Computed values

Ca3WO6 (space group R-3)
functional: r2SCAN
incompressibility: 119 GPa

rhombohedral Mg₈PbBi₆ (space group No. 148)
functional: r²SCAN+rVV10
E_f: -0.28 eV per atom

U6Co (space group I4/mcm)
functional: r2SCAN
net magnetization: 0.14 T
spin polarisation P(EF): 10 %

BiCuOSe (space group P4/nmm)
functional: r2SCAN
B/G: 2.59
longitudinal acoustic velocity: 3.85 km s⁻¹
shear sound velocity: 1.94 km s⁻¹
Debye-averaged speed of sound: 2.18 km s⁻¹
T_Debye: 251 K
glass limit of κ_lat: 0.64 W/m-K
experimental value: longitudinal speed of sound 3290 m/s, transverse speed of sound 1900 m/s (298 K), mean speed of sound 2.107 km/s (polycrystal, 295 K, Debye average of ultrasonic speeds), Debye temperature 243 K (polycrystal, from elastic constants, from ultrasonic speeds of sound)

β-GaS, +2.25% uniaxial strain along [0001]
functional: PET-MAD-S 1.6+D3(BJ) (machine-learned potential)
atomic volume: 21.7 Å3/atom
experimental value: unstrained GaS (P63/mmc): volume 21.57 Å³/atom (diffraction)

monoclinic Ca₂NiCu (space group No. 11)
functional: r2SCAN
EFG Vzz (Ni): 1.76 ×10²¹ V/m²
nickel electric field gradient (EFG) asymmetry parameter: 0.32
magnitude of CQ(Ni): 6.88 MHz
highest-frequency Ni NQR line: 3.50 MHz
EFG Vzz (Cu): -2.81 ×10²¹ V/m²
copper electric field gradient (EFG) asymmetry parameter: 0.87

SiSrOx glass (Si:Sr = 77:23)
functional: r²SCAN+rVV10
remark: a learned potential made the glass; the cells have voids
harmonic heat capacity at 500 K: 0.796 kJ/(kg K)
harmonic heat capacity at 600 K: 0.843 kJ/(kg K)

orthorhombic Y₂Pd₄Al₅ (space group No. 69)
functional: r2SCAN
C44: 49.1 GPa
C55: 73.2 GPa
C66: 64.2 GPa

cubic YAuPb (space group No. 216), n-type carriers
functional: r²SCAN+SOC
remark: The undoped crystal's own electrons and holes change the coefficient by 10 μV/K or more up to 10²⁰ per cm³ at 300 K, up to 10²⁰ at 600 K and up to 10²⁰ at 900 K, and the second set's often at heavier doping and lower temperature too. Those values hang on the overlap, and on giving electrons and holes the same relaxation time. r2SCAN can close a real gap. HSE06 gives these bands no gap
thermopower S with 1e+18 carriers/cm³ at 600 K: -39 uV/K
thermopower S with 1e+19 carriers/cm³ at 600 K: -43 uV/K
thermopower S with 1e+20 carriers/cm³ at 600 K: -79 uV/K
thermopower S with 1e+21 carriers/cm³ at 600 K: -81 uV/K

CsCl-type PbS
functional: rSCAN
DOS near EF (about ±0.2 eV): 0.243 states/eV per atom
mean Fermi velocity ⟨vF⟩: 3.836 10⁵ m/s

YAg2GaS4 (space group P1)
functional: HSE06
computed Eg^dir: 1.76 eV
computed fundamental gap including spin–orbit effects: 1.76 eV

Zr36Ge17BiN18 (space group P-6m2)
functional: r2SCAN
incompressibility: 165 GPa

rhombohedral Ga₃AsSe₃Te₃ (space group No. 160)
functional: rVV10
atomic volume: 25.8 Å3/atom

monoclinic TaVO₄ (space group No. 13), at 300 K
functional: r²SCAN+U
force from third-order IFCs as % of that from second-order IFCs at classical thermal displacements: 15
100 × τ_4ph⁻¹/τ_total⁻¹ for heat-carrying modes: 3
percentage of lattice thermal conductivity from wave-like tunnelling: 3

orthorhombic Rh₆ZnAl₅ (space group No. 65)
functional: r2SCAN
Re(ε) at 633 nm: 1.7
absorptive part ε2 of the complex permittivity for 633 nm light: 17

trigonal PbPdIrO₆ (space group No. 163)
functional: r²SCAN+SOC
Pd orbital moment for magnetization along the c axis: 0.003 Bohr magnetons
orbital moment μL of Pd with magnetisation parallel to [1 1̄ 0]: 0.006 Bohr magnetons